First-principles data

At the DFT-PBEsol level, hunchunite (PbAu₂) shows a bulk modulus of 106 GPa.
At the DFT-PBEsol level, HfSc₂N (space group #194) shows a phonon-limited resistivity at 300 K along the best direction of 101.73 μΩ cm, a ratio of the highest to the lowest resistivity by direction of 1.56, a phonon-limited resistivity at 77 K by Ziman's formula of 19.54 μΩ cm, a rise of the phonon-limited resistivity with temperature at 300 K of 0.37 % per K, a Drude lifetime of the electrons at 300 K of 6.8 fs and a plasma energy in PBEsol of 2.50 eV.
At the DFT-PBE level, K2NaAlP2 (space group Ibam) shows a volume of 25.8 Å³/atom.
According to r2SCAN+rVV10, the (010) facet of WLaN₃ (space group #33) has a surface energy of 1.70 J/m2.
According to PET-MAD-S 1.6 (machine-learned potential), stishovite (SiO₂) (-1% uniaxial strain along [110]) has an energy relative to the unstrained cell of 1.385 meV/atom and a uniaxial stress, positive in tension of -5.840 GPa.
At the PET-OMAD-S (machine-learned potential) level, B2 InRh shows a volume of 16.2 Å³/atom. In the lab, it shows a volume of 16.32 Å³/atom (diffraction).
At the DFT-PBEsol level, ordered In₀.₅Al₀.₅As₀.₅Sb₀.₅ (space group #156) shows a formation energy of -0.17 eV/atom.
At the DFT-r2SCAN level, Ni₃Ca₂Ba₂C₅ (space group #12) shows a volume of 18.0 Å³/atom.
At the HSE03 level, Mn₃CdLi₂O₈ (space group #166) (+3% biaxial strain in the (11-20) plane) shows a theoretical band gap of 2.62 eV.
According to DFT-r2SCAN, YAl2C2 (space group P-3m1) has a highest vibration at Γ, without the longitudinal shift of 598 cm⁻¹, a lowest optical vibration of 225 cm⁻¹ and a root-mean-square frequency of the vibrations of 412 cm⁻¹.
At the DFT-r2SCAN level, Ni₅Ti₃P₄ (space group #6) shows a root-mean-square Fermi velocity of 1.52 10⁵ m/s.
According to DFT-r2SCAN, PtPaSi (space group #164) has a bulk modulus of 168 GPa.
According to r2SCAN+rVV10, CuCa₂LiSb₄ (space group #115) has a volume of 24.1 Å³/atom.
According to DFT-PBEsol, InNaO₂ (space group #166) has a lowest optical phonon at the zone centre (negative if imaginary) of 146.6 cm⁻¹, a mean lattice thermal conductivity at 300 K of 10.18 W/(m K), a lattice thermal conductivity across the c axis at 300 K of 12.91 W/(m K) and a mean lattice thermal conductivity at 300 K with a single isotope of each element of 10.19 W/(m K).
According to DFT-PBE, Cr₂HgSe₄ (space group #227) has a density of 6.39 g/cm³, an energy above competing phases of -15 meV/atom and a cohesive energy of 3.15 eV/atom.
At the DFT-PBEsol level, wurtzite ZnS shows a volume of 19.2 Å³/atom. In the lab, ZnS (P63mc) shows a volume of 19.81 Å³/atom (diffraction).
According to r2SCAN0, PbFCl-type CaFCl (at 6 GPa) has a theoretical smallest direct gap of 8.190 eV.
According to r2SCAN+rVV10, ordered K₀.₅Na₀.₅NbO₃ (space group #146) has a volume of 12.5 Å³/atom.
At the r2SCAN+rVV10 level, fcc LaH₃ shows a formation energy of -0.70 eV/atom.
At the DFT-r2SCAN level, an atomically thin sheet of KI shows an electron affinity of 1.24 eV.
According to DFT-r2SCAN, AlCsO₂ (space group #64) has a density of 4.29 g/cm³ and an energy above competing phases of 34 meV/atom.
According to DFT-PBE, antifluorite K₂S (remark: doubtful) has a hole mass (harmonic mean over directions) of 3.353 m_e.
According to PBE+D3, AgSe₂O₅ (space group #15) has a volume of 15.7 Å³/atom.
According to DFT-r2SCAN, FeScSi (space group #129) has a cohesive energy of 5.00 eV/atom.
At the DFT-PBEsol level, Ti₄KAs₅ (space group #187) shows a density of 5.26 g/cm³ and a states at Fermi level of 0.66 per eV per atom.
According to DFT-r2SCAN, Zn₃Na (space group #221) (remark: without LO-TO splitting) has a highest zone-center phonon frequency of 243 cm-1.
According to DFT-r2SCAN, Si: silicon with 1 B and 1 Si added, structure fb6aee has an energy from the start of -0.17 eV.
According to DFT-r2SCAN, RuScCa₂O₆ (space group #14) has a density of 4.52 g/cm³, an energy above competing phases of -34 meV/atom and a cohesive energy of 5.92 eV/atom.
At the DFT-PBEsol level, FeTi (space group #221) shows an elastic constant C44 of 76.46 GPa, a Poisson's ratio (Hill average) of 0.292, a longitudinal speed of sound in a polycrystal of 7.052 km/s, a transverse speed of sound in a polycrystal of 3.823 km/s and an elastic Debye temperature of 549.1 K. Experimentally, it has a C44 of 74.9 GPa (B2 (CsCl type), ultrasonic resonance and velocity) and a Debye temperature of 529 K (CsCl type, Mossbauer lattice temperature from 78-295 K slope, bare Fe atom mass assumed, 57Fe Mossbauer recoil-free fraction).
According to VASP (PBEsol), Li-doped ZnSe (10^18 cm⁻³) grown at 500 °C with an anion share of 1 has a log10 of the holes per cm³ of 17.76, a log10 of the compensating charge per cm³ of 14.47 and a supersaturation of -0.384 eV.
According to DFT-PBE, PtIr₂Fe₂Mn (space group #123) has a largest atomic moment of 2.93 μB, a magnetisation of 0.00 T, a size of the spin polarisation at Fermi level of 0.0 % and a lead of parallel spins over the best other order of -117 meV per magnetic atom.
According to DFT-r2SCAN, PdLi₂H₃ (space group #71) has a density of 3.75 g/cm³, an energy above competing phases of 16 meV/atom, a cohesive energy of 2.78 eV/atom and a states at Fermi level of 0.12 per eV per atom.